Calculated properties

r²SCAN gives BCo<sub>4</sub>Nd (P6/mmm, hexagonal) an imaginary part of the interband dielectric function at 3 eV of 16 and an imaginary part of the interband dielectric function at 5 eV of 7.3. r²SCAN predicts that CeEr<sub>3</sub>S<sub>6</sub> (P2<sub>1</sub>/m, monoclinic) (at 600 kelvin) has a 50% quantile of the κ<sub>L</sub>-weighted phonon frequency distribution for a 100 nm grain size of 52 cm-1 and a 90% quantile of the κ<sub>L</sub>-weighted phonon frequency distribution for a 100 nm grain size of 109 cm-1. r2SCAN+rVV10 predicts that the rhombohedral Zr<sub>3</sub>O(0001)/rhombohedral Sb<sub>2</sub>Te<sub>3</sub>(0001) interface has a shortest nearest-neighbor distance across the interface of 2.79 Å and an interface dipole barrier of 0.0302 eV. GGA-PBEsol gives Ca2Li4Zn3Ga (P-4m2) an E<sub>form</sub> of -0.11 eV per atom. PBE0 predicts that N on O's site next to interstitial Cu in α-quartz SiO2 (P3221) (remark: the host may rearrange around N_O–Cu_i(-2)) has a charge-state transition level (0/2-) referenced to the VBM of 7.21 eV. r²SCAN gives AgLa<sub>2</sub>Pd<sub>4</sub>Sn<sub>3</sub> (P-4m2, tetragonal) a hyperbolic bandwidth of 0.00 eV and a mean imaginary part of the interband dielectric function from 800 to 2500 nm of 29. r2SCAN+rVV10 predicts that BaCa<sub>2</sub>P<sub>2</sub> (P-3m1, trigonal) has an ab-plane hole mass of 1.7 m0 and a c-axis hole effective mass of 3.0 m0. GGA-PBEsol predicts that PbS<sub>4</sub>Sr<sub>3</sub> (Pmmm, orthorhombic) has a softest optical mode frequency at q = 0 (negative if unstable) of 49.27 cm-1, a mean electronic dielectric constant ε<sub>∞</sub> of 6.481 and a mean long-wavelength refractive index of 2.546. r2SCAN + spin-orbit coupling gives MnNi<sub>2</sub> (I4<sub>1</sub>/amd, tetragonal) a spin magnetization of 1.66 T. r²SCAN predicts that AlGeP (P3m1, trigonal) has a band gap pressure coefficient of -25.2 meV/GPa, a theoretical change in band gap per unit volumetric strain of 2.09 eV, a theoretical V(∂E<sub>g</sub>^dir/∂V) of -4.45 eV and a bulk modulus of 83.0 GPa. HSE06 + spin-orbit coupling predicts that the Al<sub>0.1875</sub>Ga<sub>0.8125</sub>As<sub>0.625</sub>P<sub>0.375</sub>–GaP<sub>0.1875</sub>As<sub>0.8125</sub> heterointerface, pseudomorphic on GaAs(001) has a conduction band step from the first layer to the second layer of -0.200 eV, a valence band step from the second layer to the first layer of -0.160 eV, a theoretical energy gap of the first layer of 1.820 eV and a theoretical energy gap of the second layer of 1.459 eV. r2SCAN+rVV10 gives TlPb2YBr8 (P2/m) a theoretical energy gap of 2.98 eV. r²SCAN predicts that NiTi<sub>4</sub>Zn<sub>5</sub> (P4/mmm, tetragonal) (remark: metallic, and in good metals electrons carry most of the heat) has a bulk-to-shear modulus ratio of 1.97, a longitudinal wave velocity of 5.59 km/s, a shear-wave speed c<sub>s</sub> of 3.08 km/s, an average speed of sound of 3.43 km/s, a Debye temperature of 418 K and a theoretical minimum κ<sub>L</sub> of 1.1 W m-1 K-1. r2SCAN+rVV10 predicts that AgBr<sub>4</sub>K (C2/c, monoclinic) has a theoretical energy gap of 0.85 eV. PET-OMAD-S (machine-learned potential) gives CuInSSe (Cc) a modulus of rigidity (Hill average) of 21.61 GPa, an E<sub>Hill</sub> of 58.39 GPa, a highest Gamma-point phonon wavenumber of the calculated cell of 302.1 cm-1, an isotropic Poisson ratio (VRH) of 0.351, a longitudinal sound velocity v<sub>l</sub> (polycrystalline) of 4.186 km/s and an aggregate shear-wave velocity V<sub>S</sub> of 2.005 km/s. r2SCAN+rVV10 with HSE06 band edges gives the P-AuBr(001)/tetragonal GeO<sub>2</sub>(100) heterojunction a valence band step from the substrate to the film of 3.46 eV and a conduction band step from the substrate to the film of 2.21 eV. BEEF-vdW against the same mixture relaxed again gives BeNi<sub>2</sub>Si (Fm-3m, cubic) (compare: mixture) a BEEF-vdW energy relative to the mixture of competing phases of -27 meV/atom. r²SCAN predicts that As<sub>2</sub>BTi<sub>6</sub> (P-62m, hexagonal) has a DOS within ~0.2 eV of E<sub>F</sub> of 0.371 states/eV per atom. r²SCAN gives AuBa<sub>2</sub>Pd<sub>4</sub>Sn<sub>3</sub> (P-4m2, tetragonal) a N(E<sub>F</sub>) of 0.55 per eV per atom. r²SCAN gives AlRuTi (I4mm, tetragonal) a net magnetization of 0.32 μB/atom. r²SCAN gives Ge<sub>4</sub>Ir<sub>4</sub>La<sub>3</sub> (Immm, orthorhombic) an E<sub>form</sub> of -0.92 eV per atom. r²SCAN gives O<sub>6</sub>Sc<sub>2</sub>Se (P321, trigonal) (at 300 kelvin) a cutoff frequency for 50% of the phonon heat transport of 69 cm-1 and a cutoff frequency for 90% of the phonon heat transport of 156 cm-1. When CuMnO2 (C2/m) is measured, the volume is 11.38 Å³/atom (diffraction). revPBE gives CuMnO2 (C2/m) a volume per atom of 12.2 Å³ per atom. In the lab, CoGa3 (P42/mnm) shows a formation enthalpy of -117.6 kJ/mol, or -0.3047 eV/atom (powder, 298 K, direct synthesis calorimetry). GGA-PBE predicts that CoGa<sub>3</sub> (P4<sub>2</sub>/mnm, tetragonal) has an E<sub>form</sub> of -0.26 eV per atom. SOGGA11 predicts that Ge<sub>4</sub>IrPd<sub>3</sub> (Pm, monoclinic) (remark: doubtful: it includes the strain energy of another functional's geometry) has an E<sub>form</sub> of -0.53 eV per atom. r²SCAN predicts that CoNi<sub>15</sub>Zn<sub>4</sub> (P4/mmm, tetragonal) has a N(E<sub>F</sub>) of 0.65 per eV per atom. r²SCAN predicts that Ag<sub>2</sub>Ga<sub>8</sub>Pd<sub>3</sub> (P2/m, monoclinic) has a V<sub>zz</sub>(Ag) of 3.59 ×10²¹ V/m² and an EFG asymmetry (Ag) of 0.03. r2SCAN+U gives MgTaV2O6 (P1) a NN Ta–O separation of 1.93 Å, a NN Mg–O separation of 1.99 Å and a NN V–O separation of 2.01 Å. r2SCAN+rVV10 gives Ba3Zn2O5 (P21/c) a theoretical density of 6.05 g/cm³, an energy above the convex hull of competing phases of 17 meV/atom and a cohesive energy of 4.85 eV per atom. r2SCAN with HSE06 band edges predicts that a native gallium interstitial (Ga<sub>i</sub>) in Ga<sub>2</sub>S<sub>3</sub> (Imm2, orthorhombic) (defect formation energy minimized over growth conditions) has a charge-state -3 formation energy (E<sub>F</sub> at the VB maximum) of 9.85 eV. r2SCAN+rVV10 gives a-Si<sub>20.9</sub>La<sub>11.2</sub>Mg<sub>3</sub>K<sub>2.2</sub>O<sub>62.7</sub> (remark: a learned potential made the glass) a clamped-ion relative permittivity of 2.89 and an ε<sub>static</sub> of 10.9. r²SCAN gives Ti2PdAu (P4/mmm) a V<sub>zz</sub>(Ti) of 1.44 ×10²¹ V/m², an EFG asymmetry (Ti) of 0.00, an absolute value of the nuclear quadrupole coupling constant of titanium of 8.60 MHz, a highest pure quadrupole resonance frequency of titanium of 1.84 MHz, a V<sub>zz</sub>(Pd) of -2.34 ×10²¹ V/m² and an EFG asymmetry (Pd) of 0.00.